Reported measurements

Si3N4 (P31c, powder): Enthalpy of the transformation from beta-Si3N4 (P63/m, not the P31c alpha phase) to cubic spinel Si3N4 (Fd-3m), H(spinel) minus H(beta), per mole of Si3N4; positive means spinel lies higher. The uncertainty is ±9.6 kJ/mol by measurement -> value 80.2 kJ/mol
Pt (Fm-3m, polycrystal, 1073 K): Partial molar excess Gibbs energy of Mg dissolved in solid fcc Pt at infinite dilution, at 1073 K, per mole of Mg and relative to pure liquid Mg (uncertainty 5 kJ/mol); negative means that dissolving Mg is favourable by measurement -> value -180 kJ/mol
SnO2 (P42/mnm, powder): Enthalpy of segregation of Zn (added as ZnO) from the SnO2 lattice to the free surface, per mole of dopant, from the measured surface excess in ZnO-doped nanopowders (negative: Zn is more stable at the surface than in the bulk) by measurement -> value -36.4 kJ/mol
TiO2 (P42/mnm, powder): Enthalpy of the transition from bulk anatase to bulk rutile, H(rutile) - H(anatase), per mole of TiO2; negative means rutile lies lower (uncertainty 0.9 kJ/mol) by measurement -> value -1.7 kJ/mol
AlNi3 (Pm-3m, polycrystal, 1522 K): Partial molar enthalpy of mixing of Ni in γ'-(Ni,Pt)3Al with 18.1 at.% Pt replacing Ni (24.0 at.% Al) at 1522 K, per mole of Ni, relative to pure solid Ni; positive is endothermic by measurement -> value 6.1 kJ/mol
Al2NiO4 (Fd-3m, powder): Enthalpy to form an antisite pair (Ni on an octahedral Al site plus Al on a tetrahedral Ni site) in NiAl2O4, extrapolated to the normal spinel: alpha in the interchange enthalpy alpha + 2*beta*x, with beta = -18(3) kJ/mol, fitted to measured inversion x of about 0.80 to 0.86. Positive costs energy; uncertainty 6 kJ/mol by measurement -> value 17 kJ/mol
SiO2 (Cc, 298.15 K): Enthalpy of formation from the elements of SiO2 as alpha-quartz (P3221) at 298.15 K, against -907.5 kJ/mol for low tridymite in the same table; changing tridymite to alpha-quartz lowers the enthalpy by 3.2 kJ per mole of SiO2 by measurement -> value -910.7 kJ/mol
Fe (Fm-3m): Partial excess Gibbs energy of Pt at infinite dilution in fcc Fe (Fe-rich Margules parameter W_PtFe), per mole of Pt, relative to the pure fcc metals; negative means mixing is favoured. From Kessel's 2001 fit to Fe activities measured at 1200-1400 degC, uncertainty 24 kJ/mol; a free energy, not an enthalpy by measurement -> value -90.8 kJ/mol
Fe2O3 (R-3c, powder): Regular-solution interaction parameter W of the mixing enthalpy of the hematite-corundum solid solution (Fe,Al)2O3, with ΔHmix = W·X·(1−X) and X the mole fraction of Fe2O3; positive means that mixing Al2O3 into Fe2O3 is endothermic (uncertainty ±10 kJ/mol) by measurement -> value 116 kJ/mol
AlNi3 (Pm-3m, polycrystal, 1512 K): Partial molar enthalpy of mixing of Ni in slightly Al-poor Ni3Al with 10.0 at.% Pt replacing Ni (Ni-24.2Al-10.0Pt), at 1512 K, per mole of Ni relative to pure solid Ni; positive is endothermic by measurement -> value 6.7 kJ/mol
CeO2 (Fm-3m, 298 K): Regular-solution interaction parameter Ω for mixing ZrO2 into cubic CeO2, with ΔH_mix = Ω x(1−x) per mole of Ce1−xZrxO2, fitted to calorimetry over x = 0.05 to 0.75 (positive means mixing is endothermic) by measurement -> value 51 kJ/mol
BN (P63mc, powder, 298.15 K): Standard enthalpy of formation from the elements of graphite-like hexagonal BN (P63/mmc) at 298.15 K, uncertainty 2.1 kJ/mol; the same source gives -263.2 kJ/mol for wurtzite BN, so going from wurtzite to hexagonal raises the enthalpy by about 12.6 kJ/mol by measurement -> value -250.6 kJ/mol
LiNbO3 (R-3, powder): Enthalpy of ilmenite-type LiNbO3 (Na-free end member, x = 0) above that of the stable lithium-niobate-type form; positive means the ilmenite is metastable (uncertainty 4.1 kJ/mol) by measurement -> value 9.8 kJ/mol
HfO2 (P21/c, powder): Enthalpy of the monoclinic (P21/c) to cubic fluorite transition of HfO2, H(fluorite) minus H(monoclinic), per mole of HfO2, from measured formation enthalpies of cubic yttria-stabilized hafnia extrapolated to zero yttria; positive means fluorite lies higher (uncertainty 1.7 kJ/mol) by measurement -> value 32.5 kJ/mol
NaNbO3 (R-3, powder): Enthalpy of Li-free ilmenite NaNbO3 (x = 0 end of Na1-xLixNbO3) above the stable orthorhombic perovskite NaNbO3, per mole of formula units; positive means the ilmenite is metastable (uncertainty 1.3 kJ/mol) by measurement -> value 5.5 kJ/mol
Hf (P63/mmc, 2054 K): Enthalpy of the hcp to bcc transition of Hf, H(bcc) minus H(hcp), at the transition temperature (about 2054 K) and ambient pressure; positive means bcc lies higher (uncertainty 0.2 kJ/mol) by measurement -> value 5.91 kJ/mol
AlN (Fm-3m, film): Overall heat released (positive = exothermic) when the rock-salt solid solution Al0.5Ti0.5N (50% of Al replaced by Ti) decomposes into rock-salt TiN and wurtzite AlN on heating; total over all stages, not the isostructural mixing enthalpy alone by measurement -> value 36.2 kJ/mol
Fe (Fm-3m): Partial excess Gibbs energy of Pt at infinite dilution in fcc Fe (Fe-rich Margules parameter W_PtFe), per mole of Pt, relative to the pure fcc metals; negative means mixing is favoured. Fitted to 97 measured Fe activities in fcc Fe-Pt at 850-1550 degC, uncertainty 4.3 kJ/mol; a free energy, not an enthalpy by measurement -> value -93.3 kJ/mol
AlNi3 (Pm-3m, polycrystal, 1575 K): Partial molar enthalpy of mixing of Al in Ni3Al with 18.1 at.% Pt replacing Ni (Ni-24.0Al-18.1Pt), at 1575 K, per mole of Al relative to pure liquid Al; negative is exothermic by measurement -> value -207.8 kJ/mol
HfO2 (P21/c, powder): Enthalpy of the monoclinic (P21/c) to tetragonal (P42/nmc) transition of HfO2 at its high transition temperature, H(tetragonal) minus H(monoclinic), per mole of HfO2; positive means the tetragonal phase lies higher (uncertainty 0.7 kJ/mol) by measurement -> value 8.4 kJ/mol
Na2O2 (P-62m): Enthalpy of the transition on heating, at 785 K and ambient pressure, from hexagonal Na2O2-I (P-62m) to the high-temperature polymorph Na2O2-II (structure not given in the source), per mole of Na2O2; positive means heat is absorbed and Na2O2-II lies higher by measurement -> value 5.732 kJ/mol
SrFeO3 (Pm-3m): Standard enthalpy of filling one oxygen vacancy (1/2 O2 + vacancy + 2 Fe3+ -> O2- + 2 Fe4+) in cubic SrFe0.9V0.1O3-δ, with 10% of Fe replaced by V, at 1023-1223 K; negative means exothermic. The source quotes -102 ± 6 kJ/mol for undoped SrFeO3-δ by measurement -> value -98.4 kJ/mol
AlNi3 (Pm-3m, polycrystal, 1564 K): Partial molar enthalpy of mixing of Al in Ni3Al with 10.0 at.% Pt replacing Ni (Ni-24.2Al-10.0Pt), at 1564 K, per mole of Al relative to pure liquid Al; negative is exothermic by measurement -> value -201.9 kJ/mol